DFT results

Compound & Space group & Case & experimental value & Functional & Result \\
\hline
Al$_{7}$BN$_{8}$ & Cm & Al 2p, reference: aluminium, in space group 225 & - & r²SCAN & core-level binding energy referenced to the VBM 71.35 eV; core-level ΔE$_{b}$ -1.35 eV; ΔBE (initial-state contribution) -3.20 eV; screening correction to the initial-state core-level shift 1.85 eV \\
mcconnellite (CuCrO$_{2}$) & - & - & ordered moment 2.8 μB (single crystal, for Cr, 5 K, neutron diffraction) & HSE & maximum atomic magnetic moment μ$_{max}$ 2.46 Bohr magnetons; magnetization 0.00 T; magnetic energy difference ΔE = E$_{other}$ − E$_{FM}$ (lowest-energy other order) -9 meV per magnetic atom \\
Mg$_{6}$NbV$_{2}$Pb$_{3}$ & C2/m & lattice parameters set to Mg$_{6}$Ti$_{2}$NbPb$_{3}$ values & - & r²SCAN & net magnetic moment μ 0.32 μB per atom \\
Zr$_{3}$Fe$_{5}$P$_{4}$ & Pm & - & - & r²SCAN & average Bader volume per Zr atom 12.9 Å^3; average Bader volume per Fe atom 11.6 Å^3; average Bader volume per P atom 16.9 Å^3 \\